{"formula": "2H-elemental silicon", "case": "under uniaxial strain of +0.8% in the [11-20] direction", "xc": "rSCAN", "volume per atom [Å^3/atom]": 20.2, "lab value": "unstrained Si (Fd-3m): volume 20.02 Å³/atom (300 K, diffraction)"}
{"formula": "K2NaSb", "sg": "#216", "xc": "r²SCAN+rVV10", "volume per atom [Å^3/atom]": 32.3}
{"formula": "Au2Ga3", "sg": "#194", "xc": "r2SCAN meta-GGA", "volume per atom [Å^3/atom]": 18.8}
{"formula": "BaFe2P2I2", "sg": "#71", "case": "FM ordering", "xc": "GGA-PBEsol", "volume per atom [Å^3/atom]": 25.8}
{"formula": "rock-salt CsF", "sg": "Fm-3m", "case": "-3% biaxial strain in the (001) plane", "xc": "GGA-PBEsol", "volume per atom [Å^3/atom]": 25.3, "lab value": "unstrained CsF (Fm-3m): volume 27.11 Å³/atom (diffraction)"}
{"formula": "cubic barium zirconium oxide", "xc": "r2SCAN meta-GGA", "volume per atom [Å^3/atom]": 14.9, "lab value": "volume 14.73 Å³/atom (diffraction)"}
{"formula": "ZrNbCH", "sg": "#164", "xc": "GGA-PBE", "volume per atom [Å^3/atom]": 12.0}
{"formula": "sodium tetrachloroferrate(III) (NaFeCl4)", "sg": "#14", "xc": "r²SCAN+U+rVV10", "volume per atom [Å^3/atom]": 22.7, "lab value": "NaFeCl4 (P212121): volume 26.45 Å³/atom (diffraction)"}